First-principles data

[r²SCAN] Ag8Te (I4/mmm): ε1 at 633 nm = -13, imaginary part of the dielectric function at 633 nm = 15
[r²SCAN] TaMo6 (C2/m): bare intraband plasma frequency ħω_p = 7.34 eV, smallest principal value of unscreened ħω_p = 7.22 eV, lowest plasmon excitation energy = 11.08 eV, plasmonic figure of merit −ε′/ε″ at 633 nm = 0.01, opaque-surface solar absorptance α_sol = 34 %, daylight transmission at 10 nm thickness = 15 %
[r2SCAN shifted to the HSE06 gap] ZnNbO3F (C2/m): zero-frequency electronic refractive index = 1.89, electronic contribution to the dielectric constant = 3.58, n(589 nm) = 1.93, birefringence Δn at long wavelengths = 0.140, refractive-index anisotropy at 589 nm = 0.148, Abbe's number = 35
[r²SCAN] Sr3Cu4Ga4 (I-43m): ΔEf = -0.3 eV per atom
[r2SCAN+rVV10 with HSE06 band edges] CaAl2Si2-type BaMg2As2 (P-3m1), O on As's site, in the growth that favours it most: formation energy at the VBM for charge state +1 = 1.05 eV, formation energy at the VBM for charge state 0 = 2.49 eV, formation energy at the VBM for charge state -1 = 4.72 eV
[r²SCAN] RbK2H3 (Immm): b-axis hole effective mass = 1.6 mₑ, hole effective mass along the c axis = 1.6 mₑ, effective hole mass parallel to a = 1.7 mₑ
[r²SCAN] Co4SnS8 (F-43m), at 300 K: lattice thermal conductivity = 14 W/mK, isotopically pure κph = 14 W/mK, lattice thermal conductivity κL for 100 nm grains = 6.3 W/mK, phonon thermal diffusivity = 6.7 mm²/s, volumetric heat capacity at constant volume = 2.02 MJ/(m³ K), anharmonic linewidth/frequency (heat-capacity-weighted, %) = 0.51
[HSE06+SOC] SrBi2O4 (R-3m), conduction electrons: thermopower S with 1e+18 carriers/cm³ at room temperature = -705 μV/K, thermopower S with 1e+19 carriers/cm³ at room temperature = -507 μV/K, thermopower S with 1e+20 carriers/cm³ at room temperature = -309 μV/K, thermopower S with 1e+21 carriers/cm³ at room temperature = -115 μV/K
[r²SCAN] Gd2W2O9 (P-1): rms displacement of O along the a axis at 298 K = 0.086 angstrom, rms displacement of O along the b axis at 298 K = 0.085 angstrom, root-mean-square displacement of oxygen along the c axis at 298 K = 0.089 angstrom
[r²SCAN] Y4RhSe2S (P2/m): DOS(EF) = 0.62 per eV per atom
[r2SCAN+U] NaFe3(CO3)4 (R32): ΔEf = -1.6 eV per atom
[PBEsol+SOC] HfZr2B6 (P6/mmm): electron-phonon resistivity at 300 K = 5 μΩ·cm
[r2SCAN+rVV10] TlPuS2 (P6_3/mmc): electron eff. mass (ab plane) = 2.6 mₑ, me*[001] = 15 mₑ
[r2SCAN+U] SrMnSiO5 (P6_3/mmc): magnetic moment = 0.0 Bohr magnetons per atom
[r²SCAN] HfTiC (P3m1): Hf 5d electron count per atom (filled states) = 2.9, mean energy of the filled hafnium 5d states measured from the Fermi level = -2.35 eV, Ti 3d electron count per atom (filled states) = 2.7, mean energy of the filled titanium 3d states measured from the Fermi level = -1.91 eV, C 2p electron count per atom (filled states) = 3.4, mean energy of the filled carbon 2p states measured from the Fermi level = -3.44 eV
[r²SCAN] anhydrite (calcium sulphate) (remark: without LO-TO splitting): highest-frequency Γ mode without LO–TO splitting = 1152 cm^-1 [lab value: highest zone-centre phonon 1160 cm⁻¹ (Raman)]
[r2SCAN+rVV10] SmB6O8[B(OH)3](OH)5 (P-1) (remark: 4f levels left out): E above hull = 0.0 meV per atom, theoretical density = 2.85 g/cc
[r2SCAN+rVV10 with HSE06 band edges] InAl2As3 (Cc), point defect Sn_In: PL band width W(300 K) for hole capture by the 0 state = 0.25 eV
[r2SCAN with HSE06 band edges] Rb2Cd(SeO3)2 (R-3m), point defect H_i, in the growth that favours it most (remark: further charges may be stable): formation energy for EF in the middle of the band gap = 1.37 eV
[HSE06] Ge5Se2Te3 (Cm), neutral point defect V_Ge (site 4 of 5), 30-atom cell (remark: doubtful: the k-mesh, or the interpolation on it, may be too coarse): theoretical largest gap near EF = 0.773 eV
[r²SCAN] Mg2Ti2WN5 (P6_3/mmc): theoretical density = 6.85 g/cc, energy relative to competing phases = 8 meV per atom, E_coh = 5.91 eV per atom, DOS at EF = 0.16 per eV per atom
[r2SCAN+rVV10 with HSE06 band edges] CaZrO3(010)/SrMg2Sb2(0001) heterostructure: barrier height for holes going from CaZrO3 to SrMg2Sb2 = -4.03 eV, barrier height for electrons going from SrMg2Sb2 to CaZrO3 = 0.31 eV
[RPBE] Ni3RhGe8 (211) surface (Pm-3m), no spin: surface energy = 0.7 J/m^2
[r²SCAN] BaSrAl4O8 (P-31m): modulus of rigidity = 53.1 GPa, Young's modulus of elasticity = 136 GPa, transverse contraction ratio = 0.28, theoretical density = 4.03 g/cc, bulk modulus under hydrostatic loading = 103 GPa, A^U = 0.14